compound	space group	functional	result	experiment
rock-salt AlN	-	DFT-LDA	V/N 8 Å³ per atom	AlN (P63mc): volume = 10.43 Å³/atom (diffraction)
monoclinic NbLaBa₂O₆	C2/m, #12	r2SCAN meta-GGA	static k value 48	static permittivity = 45 (Hakki-Coleman resonator)